Computed values

PET-OMAD-S (machine-learned potential) run on SrBi2SnO6 (space group R3), -2.4% biaxial strain in the (10-10) plane finished: volume per atom = 15.3 A^3/atom
DFT (r2SCAN) run on β-YPS (space group C2/m), temperature: 300 finished: phonon thermal conductivity along the c axis at 300 K from r2SCAN Boltzmann transport calculations = 8.23 W/(m K); vs experiment: thermal conductivity = 5.4 W/(m K) (295 K)
hybrid DFT (HSE06) run on monoclinic hafnium(IV) oxide, Sr_Hf–Mg_Hf complex (remark: the host may rearrange around Mg_Hf–Sr_Hf(-2)) finished: E_bind for Mg_Hf[0] + Sr_Hf[-2] ⇌ (Mg_Hf-Sr_Hf)[-2] (positive means attraction) = 1.33 eV
DFT (r2SCAN) run on TiCo6Al (space group P4/mmm) finished: magnetization = 0.92 T, spin polarization at EF = -59 %
PBEsol+DMFT run on ZrRh2 (space group Fd-3m) finished: largest screened d-shell local moment in the paramagnetic phase = 0.049 μB, largest equal-time local magnetic moment of any d shell = 1.262 μB, mass enhancement factor = 1.088
DFT (r2SCAN) run on NaBaPdF6 (space group C2) finished: Ba quadrupolar coupling constant CQ (absolute value) = 35.8 MHz, highest nuclear quadrupole resonance frequency of barium = 18.8 MHz
DFT (r2SCAN) run on Mg6Sn2Si (space group Immm), at 300 K finished: lattice component of thermal conductivity (κl) = 4.8 W/(m K), isotopically pure lattice thermal conductivity = 5.0 W/(m K), phonon thermal conductivity for a grain size of 100 nm = 3.0 W/(m K), phonon thermal diffusivity = 3.0 mm²/s, constant-volume volumetric heat capacity ρc_v = 1.59 MJ/(m³ K), heat-capacity-weighted anharmonic linewidth-to-frequency ratio in percent = 1.4
r2SCAN with HSE06 band edges run on Rh2O3(II)-type aluminum(III) oxide, N_O, site 8d at 0.15 0.39 0.4, in the growth that favours it most finished: energy of formation for net charge +3 with the electron chemical potential at the VBM = -0.38 eV, energy of formation for net charge +1 with the electron chemical potential at the VBM = 1.55 eV, energy of formation for net charge 0 with the electron chemical potential at the VBM = 3.21 eV, energy of formation for net charge -1 with the electron chemical potential at the VBM = 6.17 eV
DFT (r2SCAN) run on CsNb6S8 (space group P-3) finished: bare intraband plasma frequency ħω_p = 2.19 eV, lowest bare plasma energy over all polarisations = 0.51 eV, lowest plasmon energy = 0.89 eV, interband transition threshold = 0.31 eV, width of the transparent region above the plasmon frequency = 0.00 eV, solar absorptance of an opaque sample = 58 %
r2SCAN shifted to the HSE06 gap run on CdZnO2 (space group Pc) finished: calculated absorption onset energy minus bandgap = 0.13 eV, direct absorption onset at α = 10 μm⁻¹ = 2.73 eV, α_dir(589 nm) = 6.6 per μm, ideal solar cell efficiency for a 0.5 μm thick absorber with direct absorption only = 29.3 %
DFT (r2SCAN) run on La2MgIr4Sb3 (space group P-4m2) finished: mean Bader atomic volume of lanthanum = 21.5 Å³, mean Bader atomic volume of magnesium = 5.8 Å³, mean Bader atomic volume of iridium = 25.2 Å³, mean Bader atomic volume of antimony = 20.9 Å³
DFT (r2SCAN) run on Fe5Zn (space group Cmmm) finished: formation energy = 0.01 eV atom⁻¹
DFT-PBEsol run on Sn5SSe3Te (space group R3m) finished: volume per atom = 26.6 A^3/atom
r2SCAN+rVV10 run on Ni2HfSe3 (space group P2_1/m) finished: DOS at the Fermi level = 0.52 per eV per atom
r2SCAN shifted to the HSE06 gap run on beryllium diphosphide (space group P2_1/c) finished: nb(589 nm) = 3.07, RI (589 nm, ⊥ bc plane) = 3.14, nc(589 nm) = 3.30
DFT (r2SCAN) run on lutetium lithium fluoride (space group I4_1/a), at 300 K finished: frequency below which phonons contribute 50% of κL in 100 nm grains = 61 cm⁻¹, frequency below which phonons contribute 90% of κL in 100 nm grains = 301 cm⁻¹
DFT-PBEsol run on CsKAgSb (space group Ama2), Cu_i[0], 32-atom cell finished: calculated largest Eg near the Fermi energy = 1.022 eV, calculated HOMO-LUMO gap = 0.000 eV
HSE06+SOC run on In3AlSb4 (space group I-42m), electrons finished: 900 K Seebeck coefficient when doped to 1e+18 carriers per cubic centimeter = -324 uV/K, 900 K Seebeck coefficient when doped to 1e+19 carriers per cubic centimeter = -210 uV/K, 900 K Seebeck coefficient when doped to 1e+20 carriers per cubic centimeter = -160 uV/K
DFT (r2SCAN) run on BaMnIrP2 (space group I-4m2) finished: phosphorus electric field gradient (Vzz) = 3.51 ×10²¹ V/m², ηQ(P) = 0.85
DFT (r2SCAN) run on Sc2AuGa3 (space group Pmm2) finished: hydrostatic bulk modulus = 94.2 GPa
DFT (r2SCAN) run on Mg3Ni2Pd (space group P4/mmm) finished: magnetization = 0.068 T, spin polarization at EF = 25 %
DFT (r2SCAN) run on TlAgPdF6 (space group P42nm) finished: thallium electric field gradient (Vzz) = 3.27 ×10²¹ V/m², ηQ(Tl) = 0.18, silver electric field gradient (Vzz) = -0.84 ×10²¹ V/m², ηQ(Ag) = 0.56
rVV10 run on ZrTiSe4 (space group P2/m) finished: volume per atom = 24.2 A^3/atom; vs experiment: volume = 23.13 Å³/atom (diffraction)
DFT (r2SCAN) run on MnNi2Ir (space group I-4m2) finished: interband part of Im ε(ω) at a photon energy of 3 eV = 20, interband part of Im ε(ω) at a photon energy of 5 eV = 6.1
hybrid DFT (HSE06) run on Ga5N3As2 (space group R3m), -1% biaxial strain in the (10-10) plane finished: volume per atom = 15.3 A^3/atom
DFT (r2SCAN) run on NbCo3 (space group R-3m) (remark: metallic, and in good metals electrons carry most of the heat) finished: bulk modulus divided by modulus of rigidity = 3.38, longitudinal speed of sound = 5.93 km/s, vt = 2.73 km/s, mean sound velocity vm = 3.08 km/s, T_Debye = 402 K, κL,min = 1.2 W/(m K)
DFT (r2SCAN) run on Lu15ZrO24 (space group C2) finished: lutetium 5d occupation number per atom = 1.2, DOS-weighted average of E − EF over occupied Lu 5d states = -7.32 eV, lutetium 4f occupation number per atom = 14, DOS-weighted average of E − EF over occupied Lu 4f states = -6.34 eV, zirconium 4d occupation number per atom = 1.9, DOS-weighted average of E − EF over occupied Zr 4d states = -7.58 eV
r2SCAN+rVV10 run on Pb3Se2S (space group Immm) finished: nearest-neighbour Pb–S distance = 2.98 Å, nearest-neighbour Pb–Se distance = 3.04 Å
PET-MAD-S 1.6+D3(BJ) (machine-learned potential) run on Ba4SbTe2I (space group I4/mmm) finished: volume per atom = 43.5 A^3/atom
HSE06+SOC run on BaCa2Ti2H14 (space group I4/mmm), negative charge carriers (e⁻) finished: max. power factor/τ (T = 300 K) = 3.7 ×10¹⁰ W/(m K² s), max. power factor/τ (T = 600 K) = 9.4 ×10¹⁰ W/(m K² s), max. power factor/τ (T = 900 K) = 15 ×10¹⁰ W/(m K² s)
DFT (r2SCAN) run on TiNb4In (space group Cmmm) finished: Ti 3d projected DOS at the Fermi level (states/eV per Ti atom) = 1.04, Nb 4d projected DOS at the Fermi level (states/eV per Nb atom) = 0.67, In 5s projected DOS at the Fermi level (states/eV per In atom) = 0.024, In 5p projected DOS at the Fermi level (states/eV per In atom) = 0.27
r2SCAN+rVV10 run on Rb2Tm2ZrS6 (space group C2/m) finished: nearest-neighbour Zr–S distance = 2.59 Å, nearest-neighbour Tm–S distance = 2.69 Å, nearest-neighbour Rb–S distance = 3.28 Å